With PBEsol, we obtain for Nowotny–Juza LiPZn (-2.25% [111] uniaxial strain) a ΔE vs. the undeformed cell of 3.682 meV/atom and a uniaxial tensile stress (negative in compression) of -3.292 GPa.
With PBE, we obtain for AuLiN2Pb (space group P-4m2) a frequency of the lowest Γ-point optical mode (negative values denote imaginary frequencies) of -90.69 cm-1.
With HSE06, we obtain for BeCO3 (space group Ama2) a calculated energy band gap of 7.9 eV.
Calculations on AuCsO2 (space group Cmcm) with HSE06 yield a calculated smallest direct band-gap energy Eg,dir of 3.75 eV, a calculated Eg (with SOC) of 3.43 eV, a density of 6.03 g/cm^3 and a formation energy ΔEcp relative to the most competing phases of -103 meV/atom.
Calculations on a 2D form of tolbachite (Cl2Cu) (2 monolayers) with PBE+D3(BJ) yield a cleavage energy Ecl of 0.2 J/m2.
Calculations on AgAuCl4 (space group C2/c) with a calculation of effective masses (r2SCAN on HSE06+D3's structure, without spin-orbit coupling) yield an effective hole mass mh* along the direction of smallest mass of 1.11 mₑ, a highest hole effective mass in any crystal direction of 3.57 mₑ, a VB1–VB2 splitting at the VBM of 0.23 eV, a closest approach in energy of the next band to the lowest conduction band in the vicinity of the CBM of 0.25 eV and a minimum splitting between the top two valence bands near the VBM of 0.13 eV.
With PBE, we obtain for K3LiBr4 (space group Pm-3m) a transverse wave speed cT in a polycrystalline solid of 1.762 km/s and an elastic-constant Debye temperature TD of 179.1 K.
With VASP (PBEsol with hybrid band edges), we obtain for GaAs grown in a hydrogen ambient (10^−1 bar, 600 °C, anion share 0.5) with Mg at a doping level of 10^19 cm⁻³ and given a post-growth anneal at 450 °C a log10 of the free hole concentration p in cm⁻³ of 18.60, a base-10 logarithm of the compensating charge per cubic centimeter of 18.34 and a dopant supersaturation of 0.277 eV.
As measured, MoP (P-6m2) has a volume of 14.35 Å³/atom (diffraction). Calculations on hexagonal MoP with r2SCAN yield a mean atomic volume of 14 Å³ per atom.
With PBE, we obtain for Hf3Ge2O10 (space group P1) (no spin) a mean atomic volume of 12 Å³ per atom.
With PBE, we obtain for GaN5Sc4 (space group R-3m) a cell length a of 3.170 Å and a unit-cell edge length c of 38.35 Å.
With PBEsol, we obtain for rock-salt NaBr (space group Fm-3m) (+2% biaxial strain in the (111) plane) a frequency of the lowest Γ-point optical mode (negative values denote imaginary frequencies) of 129.5 cm-1.
Calculations on RhGa3 (space group Pm-3m) with PBEsol yield a frequency of the lowest Γ-point optical mode (negative values denote imaginary frequencies) of 26.03 cm-1.
With LDA, we obtain for a sheet of ScSbSeTe2 (space group R3m) (2 layers) a cleavage energy Ecl of 0.6 J/m2.
With r2SCAN, we obtain for Ba2HfNbN4 (space group P4mm) a density of 7.15 g/cm^3, a formation energy ΔEcp relative to the most competing phases of 72 meV/atom, a cohesive energy of the solid of 5.86 eV/atom and a total DOS at the Fermi energy of 0.49 per eV per atom.
With r2SCAN+rVV10, we obtain for BaTiF6 (space group R-3m) a density of 4.43 g/cm^3, a formation energy ΔEcp relative to the most competing phases of -99 meV/atom and a cohesive energy of the solid of 5.57 eV/atom.
Experimentally, unstrained Si (4-layer polytype, P63/mmc) has a band gap of 1.2 eV (optical transmission). With GFN1-xTB (tight binding), we obtain for hexagonal diamond Si (+3% biaxial strain parallel to (10-10)) a calculated energy band gap of 0.2 eV.
Calculations on CsH2K (space group P3m1) (start: HSE06) with GW (G0W0@HSE06) yield a calculated energy band gap of 5.6 eV.
With r2SCAN+U, we obtain for CrO3Ti (space group Pna21) a highest magnetic moment on any atom of 2.44 μB, a net magnetization of 0.00 T and a lowest energy among non-FM spin configurations, referenced to FM of -12 meV per magnetic atom.
Calculations on TiVGe (space group P4/nmm) with r2SCAN yield an E_f of -0.6 eV/atom.
Calculations on GaCrO3 (space group Pnma) with r2SCAN+U yield a total magnetic moment per atom of 0.0 μ_B/atom.
With r2SCAN, we obtain for OsPTi (space group P-62m) a mean atomic volume of 14 Å³ per atom.
Calculations on CdLaSe3Tl (space group R3m) with r2SCAN yield a total magnetic moment per atom of 0.0 μ_B/atom.
Calculations on As4FeGa4Se (space group Cm) with HSE06 yield a calculated energy band gap of 1.3 eV.